{"formula": "NbU3Rb4O12", "sg": "#229", "xc": "r²SCAN+U", "modulus of the U atomic spin moment with SO coupling [μ_B]": 0.85}
{"formula": "rock-salt InN", "xc": "r2SCAN", "cell volume per atom [Å³/atom]": 12.7, "measured": "InN (P63mc): volume 15.39 Å³/atom (diffraction)"}
{"formula": "A15 AuTi3", "xc": "PBEsol", "remark": "without LO-TO splitting", "maximum zone-center phonon frequency (no LO-TO splitting) [cm⁻¹]": 316}
{"formula": "Al2SrO4", "sg": "#173", "case": "electrons", "xc": "r²SCAN + SOC", "Seebeck coefficient (1e+18 cm⁻³ doping, 600 K) [μV/K]": -476, "Seebeck coefficient (1e+19 cm⁻³ doping, 600 K) [μV/K]": -281, "Seebeck coefficient (1e+20 cm⁻³ doping, 600 K) [μV/K]": -111}
{"formula": "NaClO2", "sg": "#15", "xc": "r2SCAN", "energy above the convex hull [meV atom⁻¹]": 339, "cohesive energy [eV per atom]": 2.74, "crystal density [g/cm^3]": 2.55, "measured": "density 2.5 g/cm³"}
{"formula": "Pt6Ni5Cr", "sg": "#71", "xc": "r2SCAN", "magnetization M [μB per atom]": 0.24}
{"formula": "ZrSi2CGe2", "sg": "#44", "xc": "HISS", "cell volume per atom [Å³/atom]": 18.6}
{"formula": "Fd-3m C(100) on Pna21 ZnSiN2(100), fit 2", "xc": "r²SCAN+rVV10", "work of separation per unit area [J/m²]": 3.34, "shortest distance across the interface [Å]": 1.49, "interface dipole potential [eV]": 1.22}
{"formula": "Nb3Ti3Si4", "sg": "#38", "xc": "r2SCAN", "smallest silicon–silicon separation d_min [Å]": 2.38, "minimum Ti–Si interatomic distance [Å]": 2.55, "minimum Nb–Si interatomic distance [Å]": 2.57}
{"formula": "GdRhSi", "sg": "Pnma", "xc": "r2SCAN", "mean Bader basin volume V_Bader of Gd [Å³]": 16.8, "mean Bader basin volume V_Bader of Rh [Å³]": 20.8, "mean Bader basin volume V_Bader of Si [Å³]": 17.1}
{"formula": "AuKP2", "sg": "#15", "xc": "HSE06", "theoretical direct band gap [eV]": 1.55, "theoretical electronic band gap E_g with SOC included [eV]": 0.90, "theoretical smallest direct gap including spin–orbit coupling (SOC) [eV]": 1.58}
{"formula": "ordered MoTe0.5Se1.5", "sg": "#187", "case": "at 600 K", "xc": "r²SCAN+rVV10", "median MFP of heat-carrying phonons [nm]": 53, "median v_g (heat carriers) [km s⁻¹]": 2.7, "median lifetime of heat-carrying phonons [ps]": 14}